Calculations on Mn2Fe3Ga3 (Pmmm) with r2SCAN yield a bulk modulus of 114 GPa.
With r2SCAN, we obtain for LiSAF (P2$_1$/c) a bulk modulus of 46 GPa.
With r2SCAN, we obtain for RuPd$_4$Zn$_5$ (Pmmm) a bulk modulus of 168 GPa.
With PBEsol, we obtain for CsFe$_2$P$_4$ (I4/mmm) a bulk modulus of 99 GPa.
Calculations on ordered Mg$_{0.2}$Hg$_{0.4}$Zn$_{0.4}$Te (R3m) with PET-OMat-S (machine-learned potential) yield a bulk modulus of 36 GPa.
Calculations on NiAs-type iron mononitride (P6$_3$/mmc) with r2SCAN yield a bulk modulus of 84 GPa. Experiment gives FeN (P63/mmc) a bulk modulus of 185 GPa (single crystal, single-crystal synchrotron XRD in a diamond anvil cell).
Calculations on Y2NiIrAl (No. 44) with r2SCAN yield a bulk modulus of 113 GPa.
With r2SCAN, we obtain for LaScNi$_2$Ga$_2$ (P$\bar{3}$m1) a bulk modulus of 93 GPa.
Calculations on Ti$_3$VMo$_2$Ru$_2$N$_4$ (C2) with PET-MAD-S 1.6 (machine-learned potential) yield a bulk modulus of 210 GPa.
Calculations on Cu$_9$Ag (C2/m) with r2SCAN yield a bulk modulus of 153 GPa.
Calculations on Ba2PrInSe5 (Cmc21) with r2SCAN+rVV10 yield a bulk modulus of 39 GPa.
With r2SCAN, we obtain for VCrC (P2$_1$/c) a bulk modulus of 199 GPa.
With r2SCAN+rVV10, we obtain for C$_7$H$_6$N$_4$Zn (C2/c) a bulk modulus of 19 GPa.
Calculations on Sr$_3$Zn$_3$Si$_2$Ge (R32) with HSE06 yield a bulk modulus of 50 GPa.
Calculations on Cr$_2$FePd$_9$ (P4/mmm) with r2SCAN yield a bulk modulus of 172 GPa.
With r2SCAN, we obtain for YIr$_2$O$_6$ (P$\bar{3}$1m) a bulk modulus of 165 GPa.